We ran HSE06+SOC on Zn2Si2AsP3 (C2) and found that its intrinsic conductivity per unit relaxation time (σ/τ) along the best-conducting principal axis at T = 900 K is 6.9e-05 ×10¹⁸ per Ω m s, its intrinsic conductivity per relaxation time σ/τ at 900 K along the second most conductive axis is 6.2e-05 ×10¹⁸ per Ω m s and its undoped conductivity-to-relaxation-time ratio in the third most conductive principal direction at 900 K is 5.8e-05 ×10¹⁸ per Ω m s.
Experiment gives RbI (Fm-3m) a band gap of 6.1 eV (rocksalt). We ran HISS on rock-salt rubidium iodide (on the r2SCAN+rVV10 structure) and found that its computed min. direct gap is 5.31 eV.
We ran r2SCAN with hybrid band edges on amorphous Ti0.9La0.1O1.95 on GaN (remark: a learned potential made the glass; this method failed a lab check: barrier for electrons) and found that its electron injection barrier is 0.713 eV.
We ran r2SCAN+rVV10 on C16H12ClNO3 (P-1) and found that its VB1–VB2 splitting is 0.35 eV.
When V2CrIrN (P4/mmm) is calculated with r²SCAN, the average volume per atom is 12 Å³ per atom.
We ran MGGAC on VNi5 (Cmmm) and found that its DOS within ~0.2 eV of E_F is 1.055 states/eV per atom.
We ran r2SCAN+rVV10 on Ta(110) on YOF(0001) (rhombohedral oxyfluoride structure) (remark: this method failed a lab check: a work of adhesion's change between two substrates) and found that its ideal work of separation (W_sep) is 0.62 J m⁻², its adhesion energy W_ad (capped at twice the metal's surface energy) is 0.62 J m⁻² and its Young–Dupré contact angle is 142 °.
When NbRhIr4 (Cmmm) is calculated with r²SCAN, the elastic modulus c44 is 242 GPa, the elastic modulus c55 is 240 GPa and the elastic modulus c66 is 223 GPa.
We ran r2SCAN+rVV10 on Rb2PaS3 (C2/m) and found that its barycentre of the filled part of the S 3p band referenced to the valence band edge E_v is -3.18 eV.
We ran HSE06+D3 on CoP (Pnma) and found that its elastic stiffness coefficient c33 is 364 GPa, its elastic stiffness coefficient c44 is 125 GPa and its elastic stiffness coefficient c66 is 149 GPa.
We ran r2SCAN+rVV10 on CaAgBi (P6_3/mmc) and found that its shortest Ag–Bi bond length is 2.78 angstrom and its shortest Ca–Ag bond length is 3.42 angstrom.
When ThMn4Al8 (I4/mmm) is calculated with r²SCAN, the plasma frequency is 2.40 eV, the square root of the mean-square Fermi velocity is 2.79 ×10⁵ m/s, the figure of merit ρ_0λ is 27.3 ×10⁻¹⁶ Ω m², the smallest principal plasma frequency is 2.37 eV, the largest principal plasma frequency is 2.45 eV and the ρλ product along the best axis is 25.8 ×10⁻¹⁶ Ω m².
When Cs2CdBr3Cl (Immm) is calculated with r2SCAN+rVV10 shifted to the HSE06 gap, the threshold energy for direct absorption of 1 per micrometer is 4.17 eV, the computed energy difference ΔE (absorption onset minus band gap) is 0.40 eV, the threshold energy for direct absorption of 10 per micrometer is 4.80 eV, the direct absorption coefficient at 589 nm is 0.00 per μm and the maximum theoretical PV efficiency for a 0.5-micrometer-thick absorber (direct absorption only) is 0.0 %.
We ran r²SCAN on Ca3MgS4 (P4/mmm) and found that its formation energy relative to the convex hull is 42 meV atom⁻¹, its cohesive energy (E_coh) is 4.69 eV atom⁻¹ and its crystal density is 2.59 g/cm3.
We ran r2SCAN+rVV10 on the 193Ir Mössbauer spectrum of SrIr4Bi12 (Im-3) and found that its isomer shift at Ir nuclei with respect to a metallic Ir absorber is -0.67 mm/s.
When K3La2PaSe6 (C2/m) is calculated with r2SCAN+rVV10, the K 3p orbital occupancy per atom is 6.0, the occupied K 3p band centre relative to E_F is -15.40 eV, the La 5d orbital occupancy per atom is 1.8, the La 4f orbital occupancy per atom is 0.2, the occupied La 4f band centre relative to E_F is -3.28 eV and the Pa 6d orbital occupancy per atom is 2.3.